Crystal, Symmetry, System, Theory, Result, experimental value
Ga3AlP4, P-4m2, -, PET-OMAD-S (machine-learned potential), lowest optical phonon at the zone centre (negative if imaginary) 81.63 cm⁻¹; mean linear thermal expansion coefficient at 300 K 4.267 10⁻⁶/K; mean Grüneisen parameter at 300 K 0.571; heat capacity at constant pressure at 300 K 173.60 J/(mol K); entropy at 298.15 K 205.84 J/(mol K), -
CaF2, Fm-3m, at 8 GPa, PET-OMAD-S (machine-learned potential), lowest optical phonon at the zone centre (negative if imaginary) 303.9 cm⁻¹; mean linear thermal expansion coefficient at 300 K 11.58 10⁻⁶/K; mean Grüneisen parameter at 300 K 1.429; heat capacity at constant pressure at 300 K 64.38 J/(mol K); entropy at 298.15 K 61.17 J/(mol K), "CaF2 (fluorite, Fm-3m) at ambient pressure: linear thermal expansion coefficient 19.5 10⁻⁶/K (273 to 373 K), Grüneisen parameter 1.839 (295.5 K, pulse ultrasonic), standard entropy 68.87 J/(mol K) (298.15 K); CaF2 (fluorspar, Fm-3m) at ambient pressure: heat capacity 68.7 J/(mol K) (303 K)"
cubic IrSn2, Fm-3m, -, DFT-PBEsol, lowest optical phonon at the zone centre (negative if imaginary) 145.2 cm⁻¹; mean linear thermal expansion coefficient at 300 K 9.868 10⁻⁶/K; mean Grüneisen parameter at 300 K 2.002; heat capacity at constant pressure at 300 K 74.70 J/(mol K); entropy at 298.15 K 121.17 J/(mol K), -
scheelite-type NaO4I, -, -, DFT-PBEsol, lowest optical phonon at the zone centre (negative if imaginary) 86.46 cm⁻¹; mean linear thermal expansion coefficient at 300 K 37.62 10⁻⁶/K; mean Grüneisen parameter at 300 K 1.488; heat capacity at constant pressure at 300 K 123.84 J/(mol K); entropy at 298.15 K 149.58 J/(mol K), "linear thermal expansion coefficient 36.57 10⁻⁶/K (powder, along a, 273 K, lattice parameters against temperature), standard entropy 163 J/(mol K) (298 K)"
tetragonal barium molybdate(VI) (BaMoO4), -, under 12 GPa, DFT-PBEsol, lowest optical phonon at the zone centre (negative if imaginary) 57.11 cm⁻¹; mean linear thermal expansion coefficient at 300 K 5.176 10⁻⁶/K; mean Grüneisen parameter at 300 K 0.753; heat capacity at constant pressure at 300 K 113.64 J/(mol K); entropy at 298.15 K 135.24 J/(mol K), "BaMoO4 (I41/a) at ambient pressure: linear thermal expansion coefficient 8.53 10⁻⁶/K (powder, 298 to 1273 K, high-temperature X-ray diffraction), heat capacity 114.7 J/(mol K) (298 K), standard entropy 152.6 J/(mol K) (298.15 K, authors' earlier low-temperature heat capacity)"
tetragonal Ti2VC3, I4/mmm, -, PET-OMAD-S (machine-learned potential), lowest optical phonon at the zone centre (negative if imaginary) 232.2 cm⁻¹; mean linear thermal expansion coefficient at 300 K 6.384 10⁻⁶/K; mean Grüneisen parameter at 300 K 1.590; heat capacity at constant pressure at 300 K 105.00 J/(mol K); entropy at 298.15 K 84.54 J/(mol K), -
AlB2-type yttrium diboride (YB2), P6/mmm, under 8 GPa, PET-OMAD-S (machine-learned potential), lowest optical phonon at the zone centre (negative if imaginary) 359.2 cm⁻¹; mean linear thermal expansion coefficient at 300 K 5.879 10⁻⁶/K; thermal expansion coefficient across the c axis at 300 K 3.992 10⁻⁶/K; thermal expansion coefficient along the c axis at 300 K 9.654 10⁻⁶/K; mean Grüneisen parameter at 300 K 1.228; heat capacity at constant pressure at 300 K 52.65 J/(mol K), "YB2 (AlB2 type, P6/mmm) at ambient pressure: linear thermal expansion coefficient 8.5 10⁻⁶/K (along c, 293 to 873 K); YB2 (P6/mmm) at ambient pressure: linear thermal expansion coefficient 8.5 10⁻⁶/K (along c, 300 to 900 K), linear thermal expansion coefficient 9.4 10⁻⁶/K (in the basal plane, 300 to 900 K)"
ε-ZrH2, I4/mmm, at 10 GPa, PET-OMAD-S (machine-learned potential), lowest optical phonon at the zone centre (negative if imaginary) 1141 cm⁻¹; mean linear thermal expansion coefficient at 300 K 4.676 10⁻⁶/K; mean Grüneisen parameter at 300 K 1.237; heat capacity at constant pressure at 300 K 28.326 J/(mol K); entropy at 298.15 K 32.25 J/(mol K), "ZrH2 (I4/mmm) at ambient pressure: linear thermal expansion coefficient 9.3 10⁻⁶/K (polycrystal, 297 to 573 K, X-ray diffraction), heat capacity 30.96 J/(mol K) (298 K), standard entropy 35 J/(mol K) (single crystal, 298 K)"
δ′-niobium(III) nitride (NbN), -, -, DFT-PBEsol, lowest optical phonon at the zone centre (negative if imaginary) 176.0 cm⁻¹; mean linear thermal expansion coefficient at 300 K 4.747 10⁻⁶/K; thermal expansion coefficient across the c axis at 300 K 6.214 10⁻⁶/K; thermal expansion coefficient along the c axis at 300 K 1.811 10⁻⁶/K; mean Grüneisen parameter at 300 K 1.658; heat capacity at constant pressure at 300 K 37.18 J/(mol K), "NbN (cubic, Fm-3m): linear thermal expansion coefficient 10.1 10⁻⁶/K (293 to 1273 K); NbN (fcc, Fm-3m): linear thermal expansion coefficient 10.1 10⁻⁶/K; NbN (phase not stated): heat capacity 10.41 cal/(mol K) (293 K)"
wurtzite CdS, P63mc, -, DFT-PBEsol, lowest optical phonon at the zone centre (negative if imaginary) 44.11 cm⁻¹; mean linear thermal expansion coefficient at 300 K 3.568 10⁻⁶/K; mean Grüneisen parameter at 300 K 0.424; heat capacity at constant pressure at 300 K 46.34 J/(mol K); entropy at 298.15 K 72.84 J/(mol K), "linear thermal expansion coefficient 4.2 10⁻⁶/K (300 to 343 K), Grüneisen parameter 0.61 (298 K), heat capacity 47.29 J/(mol K) (greenockite, 298 K), standard entropy 71.1 J/(mol K) (298 K)"
tetragonal CaNi2P2, I4/mmm, -, DFT-PBEsol, lowest optical phonon at the zone centre (negative if imaginary) 139.0 cm⁻¹; mean linear thermal expansion coefficient at 300 K 12.79 10⁻⁶/K; mean Grüneisen parameter at 300 K 1.860; heat capacity at constant pressure at 300 K 115.20 J/(mol K); entropy at 298.15 K 129.35 J/(mol K), -
cubic ruthenium diselenide (RuSe2), -, -, DFT-PBEsol, lowest optical phonon at the zone centre (negative if imaginary) 134.9 cm⁻¹; mean linear thermal expansion coefficient at 300 K 6.938 10⁻⁶/K; mean Grüneisen parameter at 300 K 1.533; heat capacity at constant pressure at 300 K 69.12 J/(mol K); entropy at 298.15 K 80.37 J/(mol K), "linear thermal expansion coefficient 8.87 10⁻⁶/K (powder, 298 K, X-ray diffraction), heat capacity 17.265 cal/(mol K) (298 K), standard entropy 80.07 J/(mol K) (298.15 K, adiabatic calorimetry from 5 K)"